We ran r2SCAN meta-GGA on Sr2ZnO2Br2 (C2/m) and found that its lowest zone-center optical phonon frequency (negative if imaginary) is 61.12 1/cm, its average electronic part of the relative permittivity is 3.500 and its static refractive index n(0) averaged over directions is 1.871.

We ran r2SCAN meta-GGA on Ca6Pt5Au (Immm) and found that its bare Drude plasma energy is 4.41 eV, its smallest principal Drude plasma energy ħω_p is 4.34 eV, its lowest bulk plasmon energy is 10.42 eV, its quasi-static Q_LSPR (−ε1/ε2) at 633 nm is 1.1, its fraction of incident sunlight absorbed by an opaque specimen is 34 % and its visible light transmission (VLT) through a 10 nm film is 33 %.

We ran r2SCAN+rVV10 on MgAl2Se4(0001) on a CaF2(111) substrate and found that its work of separation is 0.33 J/m2, its minimum interfacial distance is 3.35 Å and its interface dipole potential step ΔV is -0.30 eV.

When MgPb3Sn2Se6 (C2/m) (under 4 GPa pressure) is calculated with HSE06 hybrid DFT, the computed energy gap is 0.3 eV.

When K2NpMoO6 (I4/mmm) is calculated with r2SCAN+U, the Np spin moment magnitude (with SOC) is 0.86 μB and the Mo spin moment magnitude (with SOC) is 1.00 μB.

When N at the O position in clinocervantite (antimony(III,V) oxide) (Wyckoff position 8f (0.09, 0.09, 0.97)) is calculated with HSE06 hybrid DFT, the transition level ε(+1/0) measured down from the CBM is 3.47 eV, the transition level ε(0/-1) measured from the VBM is 1.08 eV and the transition level ε(0/-1) measured down from the CBM is 2.43 eV.

When the (100) facet of Ba2TiSnO6 (Fm-3m) is calculated with r2SCAN meta-GGA, the surface energy σ is 1.2 J/m2.

We ran r2SCAN-L on In3AlN2P2 (Cm) (lattice fixed to that of In3AlN2As2) and found that its density of electronic states g(E) within roughly 0.2 eV on either side of the Fermi level is 0.096 states/eV per atom.

We ran r2SCAN meta-GGA on Ir2Ni (P-3m1) (+0.75% biaxial strain in the (11-20) plane) and found that its average volume per atom is 13 Å³/atom.

We ran r2SCAN meta-GGA on Lu2GeO5 (Pnma) (300 K) and found that its phonon frequency at 50% of cumulative κ_lat (grain size 100 nm) is 75 1/cm and its phonon frequency at 90% of cumulative κ_lat (grain size 100 nm) is 211 1/cm.

We ran r2SCAN+rVV10 with HSE06 band edges on the K3AuO(110)/B(01-12) interface and found that its valence band lineup (K3AuO measured from B) is -0.361 eV and its conduction band lineup (K3AuO measured from B) is -1.01 eV.

When HoUSe4 (C2/m) is calculated with HSE06 hybrid DFT (remark: 4f levels left out), the computed lowest direct bandgap is 1.74 eV.

When CoNi5 (Amm2) is calculated with r2SCAN meta-GGA, the N_3d(EF) of Co in states/(eV·Co atom) is 0.87 and the N_3d(EF) of Ni in states/(eV·Ni atom) is 1.26.

When La2Ni4CuB4 (C2/m) is calculated with r2SCAN meta-GGA (remark: metallic, and in good metals electrons carry most of the heat), the electronic contribution to the thermal conductivity at room temperature (Wiedemann–Franz law) is 8.5 W/m·K, the B/G is 2.08, the compressional wave velocity is 5.60 km/s, the transverse speed of sound is 3.03 km/s, the average sound speed v_avg is 3.38 km/s, the Debye temperature is 430 K and the minimum lattice thermal conductivity is 1.2 W/m·K.

We ran r2SCAN meta-GGA on RhPtZn (Pm) and found that its worst-axis ρ0λ is 12.9 ×10⁻¹⁶ Ω m².

When double perovskite Sr2CrSbO6 (C2/m) is calculated with DFT (PBEsol) (remark: without LO-TO splitting), the ω_max(Γ) is 729 1/cm.

When MgRuP (P4/nmm) is calculated with r2SCAN meta-GGA, the plasma energy ħω_p is 4.18 eV, the √⟨v_F²⟩ is 4.46 ×10⁵ m/s, the λ × ρ0 is 13.8 ×10⁻¹⁶ Ω m², the lowest Drude plasma frequency is 2.35 eV, the Drude plasma energy (maximum over directions) is 4.84 eV and the resistivity × MFP along the best axis is 10.4 ×10⁻¹⁶ Ω m².

When Ti5CN4 (Immm) is calculated with r2SCAN meta-GGA, the modulus of rigidity (G) is 207 GPa, the Young's modulus (Y) is 501 GPa, the Poisson's ratio is 0.21, the theoretical density is 5.32 g/cm^3, the bulk modulus is 290 GPa and the universal elastic anisotropy index is 0.05. Experimentally, Ti5CN4 (alloy, Fm-3m) has a Young's modulus of 451 GPa (298 K, sound velocity) and a Poisson's ratio of 0.212 (298 K, sound velocity).

We ran r2SCAN meta-GGA on Sr2Y2Si2O (I4/mmm) and found that its reflectance at a wavelength of 450 nm is 46 %, its reflectance at a wavelength of 550 nm is 38 %, its reflectance at a wavelength of 633 nm is 37 % and its reflectance at a wavelength of 650 nm is 39 %.

When Hf2OsZn (P2_1/m) is calculated with r2SCAN meta-GGA, the net spin moment is 0.0 μ_B/atom.

When the (11-20) facet of α-molybdenum diboride (d_slab = 4.5 Å) is calculated with r2SCAN meta-GGA, the nearest-neighbor distance averaged over all atoms is 1.938 Å, the slab thickness d between the centres of the outermost atoms is 3.087 Å and the minimum distance between any two atoms is 1.719 Å.

We ran HSE06 hybrid DFT on KCd2AtO6 (R3) and found that its computed energy gap is 1.8 eV.

When MoZn6 (Fm-3m) is calculated with r2SCAN meta-GGA, the computed energy gap is 0.0 eV.

We ran r2SCAN+rVV10 with HSE06 band edges on I-42d CuGaS2(110) on I-42d CuAlS2(110) and found that its valence band lineup (CuGaS2 measured from CuAlS2) is 0.313 eV and its conduction band lineup (CuGaS2 measured from CuAlS2) is -0.639 eV.